According to MACE-MPA-0 (machine-learned potential), cadmium mercury copper sulfide (Cd2HgCu2S5) (R3m) has a volume of 23 A^3/atom.

According to DFT (r2SCAN), scandium gold silicide (Sc3Au4Si4) (Immm) has a volume of 17 A^3/atom.

At the DFT (PBEsol) level, Po (P3221) shows a volume of 36 A^3/atom. Measurements on Po (Pm-3m) find a volume of 37.43 Å³/atom (283 K, diffraction).

According to DFT (r2SCAN), the Ti-Zn-Rh compound Ti2Zn3Rh3 (R-3m) has a volume of 14 A^3/atom.